CaCo$_2$SiGe [I4mm] by DFT-PBEsol => resistivity at 300 K 12.9 μΩ cm
W$_2$CGe [R3m] by DFT-PBEsol => resistivity at 300 K 55.6 μΩ cm
Y$_2$HfN$_3$ (yttrium hafnium nitride) [P$\bar{3}$m1] by PBEsol+SOC => resistivity at 300 K 14.0 μΩ cm
hcp Hf [P63/mmc] by PBEsol+SOC => resistivity at 300 K 34.0 μΩ cm [experiment: resistivity = 33.1 μΩ cm]
Ba-Ir-Ni-Au compound BaIrNiAu [R3m], on the lattice of BaIrNiCu by DFT-PBEsol => resistivity at 300 K 19.9 μΩ cm
LaFeCoC$_2$ (lanthanum iron cobalt carbide) [I$\bar{4}$m2] by DFT-r2SCAN => resistivity at 300 K 19.0 μΩ cm
Y-Rh-Ga compound Y$_2$Rh$_3$Ga [R$\bar{3}$m] by DFT-r2SCAN => resistivity at 300 K 26.0 μΩ cm
LiLaGe2 [Pnma] by DFT-r2SCAN => resistivity at 300 K 83.0 μΩ cm
W$_3$Si$_4$ (tungsten silicide) [I4/mmm] by DFT-PBEsol => resistivity at 300 K 18.7 μΩ cm
HoCo₃B₂ [P6/mmm] by DFT-r2SCAN => resistivity at 300 K 16.8 μΩ cm
Ni-Pd compound Ni$_5$Pd$_3$ [P4/mmm] by DFT-PBEsol => resistivity at 300 K 4.0 μΩ cm
Sc-Y-Ag compound ScY$_3$Ag$_2$ [P4/mmm], on the lattice of LaY3Ag2 by DFT-PBEsol => resistivity at 300 K 47.0 μΩ cm
ordered ZrCuAgIn$_{0.5}$Al$_{0.5}$ [P$\bar{4}$m2] by DFT-r2SCAN => resistivity at 300 K 23.3 μΩ cm
Ti-Ta-Al compound TiTa$_2$Al$_4$ [I4/mmm] by DFT-PBEsol (remark: doubtful) => resistivity at 300 K 50.9 μΩ cm
Mg-Ga compound MgGa$_3$ [I4/mmm] by DFT-r2SCAN => resistivity at 300 K 12.7 μΩ cm
Ti$_2$NbGe$_6$ (titanium niobium germanide) [C222] by DFT-PBEsol => resistivity at 300 K 18.8 μΩ cm
MnCo5Al4 [P4/mmm] by DFT-PBEsol => resistivity at 300 K 12.0 μΩ cm
SrCoB (strontium cobalt boride) [P4/nmm] by DFT-r2SCAN => resistivity at 300 K 19.0 μΩ cm
Ba-In compound BaIn$_4$ [I4/mmm] by DFT-r2SCAN => resistivity at 300 K 27.0 μΩ cm
Y-Zn-Al compound YZn$_2$Al [Amm2] by DFT-PBEsol => resistivity at 300 K 35.1 μΩ cm
ScP (scandium phosphide) [P6$_3$/mmc] by DFT-PBEsol => resistivity at 300 K 18.6 μΩ cm
NbWSiP [Imm2] by DFT-r2SCAN (remark: doubtful) => resistivity at 300 K 23.8 μΩ cm
kotulskite (PdTe) [P63/mmc] by DFT-r2SCAN => resistivity at 300 K 28.0 μΩ cm [experiment: resistivity = 61.7 μΩ cm (NiAs-type hexagonal, single crystal, 300 K, four-probe resistivity)]